MgY4Ga3 (space group P4/mmm, tetragonal); r²SCAN; ρ(300 K): 36 μΩ cm
cubic AlAs(110)/tetragonal CuAlSe2(110) heterostructure; r2SCAN+rVV10; VBO (AlAs relative to CuAlSe2): -0.18 eV
Ta2NbMo5 (space group I4/mmm, tetragonal); r²SCAN; interband ε_2 at 0.5 eV: 34; interband ε_2 at 0.75 eV: 33; interband ε_2 at 1 eV: 31; interband ε_2 at 1.25 eV: 34; interband ε_2 at 1.5 eV: 33; interband ε_2 at 2 eV: 20
BaZn (space group R-3m, rhombohedral); r2SCAN+rVV10; computed energy gap: 0.0 eV
C2H4N2S2 (space group P2_1/c, monoclinic), at 1 GPa; r2SCAN+D3(BJ); unit-cell edge length a: 3.782 Å; lattice constant b: 7.584 Å; lattice parameter c: 8.170 Å; ρ: 1.761 g/cm^3; ⟨d_NN⟩: 1.178 Å; shortest bond length from N to its first coordination sphere: 1.031 Å
L12 Ni3Si(100) deposited on orthorhombic Ca2Sn(100); r2SCAN+rVV10; closest atomic contact across the interface: 2.43 Å; potential step due to the interface dipole: 2.89 eV
MnPd4Al5 (space group P4/mmm); PBEsol; unit-cell edge length a: 3.007 Å; lattice parameter c: 15.12 Å; ρ: 7.475 g/cm^3; ⟨d_NN⟩: 2.589 Å; shortest interatomic distance: 2.523 Å
TaNbVWTe8 (space group Cm, monoclinic); rVV10; density of states within about 0.4 eV of the Fermi energy: 0.549 states/eV per atom; degree of spin polarisation around E_F: -8.77 %; highest spin moment of any atom: 1.225 Bohr magnetons; formation energy referenced to the Imm2 phases of TaNb2WTe8 and TaV2WTe8: 3.203 meV atom⁻¹
NaGdGeO4 (space group Pnma); r²SCAN; bulk-to-shear modulus ratio: 2.09; longitudinal sound velocity: 5.33 km s⁻¹; transverse sound velocity: 2.88 km s⁻¹; v_m: 3.21 km s⁻¹; Θ_D: 395 K; minimal lattice thermal conductivity (k_min): 1.1 W/m-K
Lu0.208La1.792O3 (space group Ia-3, cubic), chemically disordered alloy; r²SCAN; mixing energy: 16.3 meV atom⁻¹; solid-solution interaction parameter W: 0.436 eV per shared site; ρ: 6.19 g/cm^3; volume expansion relative to Vegard's rule: -0.1 %
Bi2MgO6 (space group P42/mnm); r²SCAN; vibrational Helmholtz free energy at 50 K: 64 meV atom⁻¹; vibrational Helmholtz free energy at 100 K: 62 meV atom⁻¹; vibrational Helmholtz free energy at 200 K: 53 meV atom⁻¹; vibrational Helmholtz free energy at 298 K: 36 meV atom⁻¹; vibrational Helmholtz free energy at 600 K: -53 meV atom⁻¹; vibrational Helmholtz free energy at 1000 K: -226 meV atom⁻¹
clinopyroxene magnesium metagermanate, calcium dopant on a magnesium site (site 2 of 2), 1 in 8; MS-B86bl (remark: doubtful: it includes the strain energy of another functional's geometry); energy of substitution: -0.6 eV
Sc4CoRu2Sn (space group R-3m, rhombohedral); r²SCAN; maximum ρλ over the transport axes: 164 ×10⁻¹⁶ Ω m²
Hf3ZrO8 (space group I-42m, tetragonal), (001) surface plane, 2 O termination above 2 Hf and, on the other side, 2 O termination above HfZr; r²SCAN; average surface formation energy: 1.45 J/m^2; position of filled surface states above the valence band edge: 0.74 eV; E_CBM − E_SS (lowest unoccupied surface state): 0.26 eV; average isotropic surface stress (positive = tensile): 2.6 N/m
TiCuSb (space group I4/mmm, tetragonal); r²SCAN; net magnetic moment μ: 0.0 μB/atom
Ni2PuO6 (space group Pnnm, orthorhombic); r2SCAN+U; Ni-projected spin moment magnitude from a calculation with spin-orbit coupling: 1.42 Bohr magnetons; Pu-projected spin moment magnitude from a calculation with spin-orbit coupling: 1.26 Bohr magnetons; total spin mag. moment incl. SO coupling: 3.95 μB per formula unit
Ba3Sc(CO3)F7 (space group Cmcm), electrons; HSE06 with spin–orbit coupling (remark: The electrons are so heavy that they may hop rather than move in bands, which the calculation assumes); peak thermoelectric power factor per relaxation time at 300 K: 2.8 ×10¹⁰ W/(m K² s); peak thermoelectric power factor per relaxation time at 600 K: 3.1 ×10¹⁰ W/(m K² s)
MgPtSn2 (space group P2_1/m, monoclinic), 119Sn Mössbauer spectroscopy; r²SCAN; δ(Sn) relative to CaSnO3 or SnO2: 2.06 mm/s; QS(Sn): -0.54 mm/s; V_zz(Sn): 6.37 ×10²¹ V/m²; asymmetry parameter η of the Sn EFG tensor: 0.38
NiAl(110)/YAlO3(100) interface; r2SCAN+rVV10 (remark: this method failed a lab check: a work of adhesion's change between two substrates); ideal work of separation (W_sep): 1.47 J/m^2; interfacial work of adhesion (bounded above by 2γ of the metal): 1.47 J/m^2; wetting angle: 105 degrees
Tm5Pb3Ge (space group C2/m, monoclinic); anisotropic Eliashberg theory in r2SCAN; Tc within anisotropic Migdal-Eliashberg theory at the r2SCAN level: 0.0 K
AcIClF (space group R3m); r2SCAN+rVV10; formation energy relative to the convex hull: 21 meV atom⁻¹; cohesive energy E_c: 5.01 eV/atom; ρ: 5.78 g/cm^3; E_form (SOC): -3.129 eV/atom
Pb3SnS2Se2 (space group Cmmm), at 4 GPa; r²SCAN; minimum optical phonon frequency ω_min at the Γ point (imaginary modes negative): -68.03 1/cm
AgAl (space group P2_13, cubic); r²SCAN; volume: 17 Å³/atom; vs experiment: AgAl (R-3m): volume 17.18 Å³/atom (diffraction)
YIrAl5 (space group P4/mmm); r²SCAN; unscreened free-electron (Drude) plasma energy: 4.72 eV; smallest principal Drude plasma energy ħω_p: 3.32 eV; first (lowest) plasmon energy: 16.45 eV; solar absorptivity of the opaque material: 44 %; visible light transmittance of a 10 nm film: 24 %; bandwidth of hyperbolic dispersion: 0.00 eV